Computed values

At the GW (G0W0@r2SCAN) level, cubic Cs₃Sb in Fm3̄m shows a calculated band gap of 1.9 eV. Experimentally, it has a band gap of 1.6 eV (DO3). At the r²SCAN level, Sc3GeS2 in P-3m1 shows a calculated band gap of 0.0 eV. At the r2SCAN+rVV10 level, Tl₅Cd₂Te₅ in C2/m shows a calculated band gap of 0.0 eV. According to HSE06, NaAlHfPbO₆ in R3 has a calculated band gap of 3.4 eV. According to HSE06, CuO in P42/mmc has a calculated band gap of 2.7 eV. According to r²SCAN, RbTaP₂O₈ in C2/m (+1.5% uniaxial strain along [001]) has a calculated band gap of 3.9 eV. At the r²SCAN level, Sc₅Ni₂Si in I4/mcm shows a calculated band gap of 0.0 eV. At the BLYP level, In₃Ga₃N₂As₄ in P3m1 shows a calculated band gap of 0.0 eV. At the HSE06 level, SrZrO3 in P4mm shows a calculated band gap of 4.9 eV. At the HSE06 level, HfO(SO₄) in C2/c shows a calculated band gap of 6.3 eV. According to GW (G0W0@r2SCAN), SrAgTeF in P4/nmm has a calculated band gap of 2.6 eV. At the evGW0@r2SCAN level, Sn₂Pb₂SSe₃ in P3m1 (at 1.5 GPa) shows a calculated band gap of 1.0 eV. According to HSE06, NbIrCo in P6₃/mmc (+2.4% uniaxial strain along [11-20]) has a calculated band gap of 0.0 eV. According to r2SCAN+rVV10, Sr₂Bi₂O₂Te₃ in C2/m has a calculated band gap of 1.1 eV. According to HSE06, LaMnAl₆ in P4/mmm has a calculated band gap of 0.0 eV. At the HSEsol level, Ba₇B₄S₁₃ in C2/c shows a calculated band gap of 3.3 eV. According to r2SCAN+rVV10, GePtS₃Se in Pm (on the lattice of ZrPtS3Se) has a calculated band gap of 1.1 eV. At the r²SCAN level, Li₂SrSiO₄ in P3₁21 shows a calculated band gap of 5.4 eV. At the r²SCAN level, TiPtPd₂ in P4/mmm shows a calculated band gap of 0.0 eV. According to HSE06, LaCeO₂Br₂ in P4mm has a calculated band gap of 3.5 eV. According to mBEEF, CaAu2Al in Cmcm has a calculated band gap of 0.0 eV. At the PBEsol level, LiBaP in P4/nmm (remark: doubtful: the gap is so narrow that the bands may be crossed or inverted) shows a calculated band gap of 0.1 eV. According to PBEsol, Ni₂AuCuIn₈ in P422 (+0.75% shear strain between [001] and [110]) has a calculated band gap of 0.0 eV. According to HSE06, LaGeTaO₆ in P312 has a calculated band gap of 5.1 eV. At the r²SCAN level, Sc₂Au₂Bi in P4/mbm shows a calculated band gap of 0.0 eV. According to HSE06, MnCuGa in P6₃/mmc has a calculated band gap of 0.0 eV. At the HSE06 level, LaRu₂SiP in I4mm shows a calculated band gap of 0.0 eV. According to HSE06, KCaAsO4 in Cmcm has a calculated band gap of 5.8 eV. According to DD-PBE0, SiO₂ in I4₁/amd has a calculated band gap of 9.8 eV. When SiO2 (quartz, P3121) is measured, the band gap is 9.0 eV (approximate). At the HSE06 level, KEuSiS4 in P21 (on the r2SCAN structure) shows a calculated band gap of 1.0 eV. When it is measured, the band gap is 1.72 eV. According to HSE06, Na₂CaThF₈ in I4̄m2 has a calculated band gap of 9.2 eV. According to GW (G0W0@r2SCAN), Ba2ZnO3 in C2/c has a calculated band gap of 4.9 eV.